crystal & symmetry & theory & result & measured \\
\hline
Mg3VO4 & Pm-3m & r2SCAN & Néel point 362 K; MFA critical temperature Tc 499 K; paramagnetic Curie temperature θp -492 K; width of the magnon spectrum 89 meV; max. magnon speed 33 km s⁻¹ & - \\
MgTi2FeIr2Ga2 & P-4m2 & r2SCAN & Néel point 639 K; MFA critical temperature Tc 814 K; width of the magnon spectrum 273 meV; max. magnon speed 61 km s⁻¹ & - \\
CoSn(SO4)2 & P-1 & r²SCAN+U & Néel point 1.8 K; MFA critical temperature Tc 7.1 K; paramagnetic Curie temperature θp -6.4 K; width of the magnon spectrum 1.3 meV; max. magnon speed 0.93 km s⁻¹; spin-wave velocity along the slowest direction 0.10 km s⁻¹ & - \\
CuCrZrS4 & P2/m & r2SCAN & Néel point 61 K; MFA critical temperature Tc 110 K; width of the magnon spectrum 34 meV; spin-wave velocity along the slowest direction 1.6 km s⁻¹ & - \\
RbRuCl6 & R-3m & r²SCAN+rVV10 & Néel point 69 K; MFA critical temperature Tc 96 K; paramagnetic Curie temperature θp -101 K; width of the magnon spectrum 18 meV; max. magnon speed 9.1 km s⁻¹ & - \\
NiRhIrPd & P4mm & r2SCAN & Néel point 141 K; MFA critical temperature Tc 175 K; width of the magnon spectrum 207 meV & - \\
CuZn2TeO6 & P2_1/c & r²SCAN+U & Néel point 3.1 K; MFA critical temperature Tc 12 K; paramagnetic Curie temperature θp -8.3 K & - \\
ZnAlCrS4 & Imma & r2SCAN & Néel point 51 K; MFA critical temperature Tc 93 K; paramagnetic Curie temperature θp 23 K; width of the magnon spectrum 32 meV; max. magnon speed 4.6 km s⁻¹; spin-wave velocity along the slowest direction 1.9 km s⁻¹ & - \\
NaPb2MnF11 & C2/m & r²SCAN+U & Néel point 48 K; MFA critical temperature Tc 91 K; paramagnetic Curie temperature θp -114 K; width of the magnon spectrum 10 meV; max. magnon speed 7.1 km s⁻¹; spin-wave velocity along the slowest direction 1.3 km s⁻¹ & - \\
KRuH2Cl8 & P-1 & r²SCAN+rVV10 & Néel point 39 K; MFA critical temperature Tc 65 K; paramagnetic Curie temperature θp -65 K; width of the magnon spectrum 11 meV; max. magnon speed 8.4 km s⁻¹; spin-wave velocity along the slowest direction 3.0 km s⁻¹ & - \\
Mg6ZnFeO8 & P4/mmm & r2SCAN & Néel point 118 K; MFA critical temperature Tc 275 K; paramagnetic Curie temperature θp -262 K; width of the magnon spectrum 37 meV; max. magnon speed 17 km s⁻¹ & - \\
MoOF & P3m1 & r²SCAN+U+rVV10 & Néel point 108 K; MFA critical temperature Tc 137 K; paramagnetic Curie temperature θp 1.4 K; width of the magnon spectrum 29 meV; max. magnon speed 7.1 km s⁻¹; spin-wave velocity along the slowest direction 4.9 km s⁻¹ & - \\
Sr2CaCu2O4Cl2 & I4/mmm & r2SCAN & Néel point 229 K; MFA critical temperature Tc 398 K; paramagnetic Curie temperature θp -314 K; width of the magnon spectrum 519 meV; max. magnon speed 150 km s⁻¹ & - \\
Hf2Sb & I4/mmm & r2SCAN & Néel point 84 K; MFA critical temperature Tc 97 K; width of the magnon spectrum 312 meV & - \\
Ba2HfVO6 & I4/mmm & r²SCAN+U & Néel point 15 K; MFA critical temperature Tc 38 K; paramagnetic Curie temperature θp -40 K; width of the magnon spectrum 20 meV; max. magnon speed 12 km s⁻¹ & - \\
Mn2(SO3)(OH)2 & Pnma & r²SCAN+U & Néel point 42 K; MFA critical temperature Tc 63 K; paramagnetic Curie temperature θp -55 K; width of the magnon spectrum 7.3 meV; max. magnon speed 2.1 km s⁻¹; spin-wave velocity along the slowest direction 1.7 km s⁻¹ & - \\
TlFe2Cl6 & C2 & r²SCAN+U+rVV10 & Néel point 28 K; MFA critical temperature Tc 73 K; paramagnetic Curie temperature θp -72 K; width of the magnon spectrum 8.8 meV; max. magnon speed 3.5 km s⁻¹; spin-wave velocity along the slowest direction 1.4 km s⁻¹ & - \\
Cs4Mn3Cl10 & I4/mmm & r²SCAN+U+rVV10 & Néel point 61 K; MFA critical temperature Tc 110 K; paramagnetic Curie temperature θp -134 K; width of the magnon spectrum 12 meV; max. magnon speed 5.5 km s⁻¹ & - \\
BaCoTaO5 & C2/c & r²SCAN+U & Néel point 40 K; MFA critical temperature Tc 65 K; paramagnetic Curie temperature θp -73 K; width of the magnon spectrum 8.5 meV; max. magnon speed 4.1 km s⁻¹; spin-wave velocity along the slowest direction 2.0 km s⁻¹ & - \\
CoMoTeO6 & P2_12_12 & r²SCAN+U+rVV10 & Néel point 18 K; MFA critical temperature Tc 46 K; paramagnetic Curie temperature θp -52 K; width of the magnon spectrum 7.8 meV; max. magnon speed 3.1 km s⁻¹ & Néel temperature 25 K (from the magnetic susceptibility, on a single crystal) \\
FeTaO4 & Cmmm & r²SCAN+U & Néel point 64 K; MFA critical temperature Tc 82 K; paramagnetic Curie temperature θp -65 K; width of the magnon spectrum 11 meV; max. magnon speed 5.8 km s⁻¹; spin-wave velocity along the slowest direction 2.9 km s⁻¹ & FeTaO4 (P42/mnm): Néel temperature 180 K, Curie-Weiss temperature -456 K \\
K4RhO4 & C2/m & r2SCAN & Néel point 1.2 K; MFA critical temperature Tc 4.5 K; paramagnetic Curie temperature θp -3.4 K; width of the magnon spectrum 1.0 meV; max. magnon speed 0.70 km s⁻¹ & - \\
LiCa3OsO6 & R-3c & r2SCAN & Néel point 117 K; MFA critical temperature Tc 162 K; paramagnetic Curie temperature θp -193 K; width of the magnon spectrum 30 meV; max. magnon speed 18 km s⁻¹; spin-wave velocity along the slowest direction 12 km s⁻¹ & - \\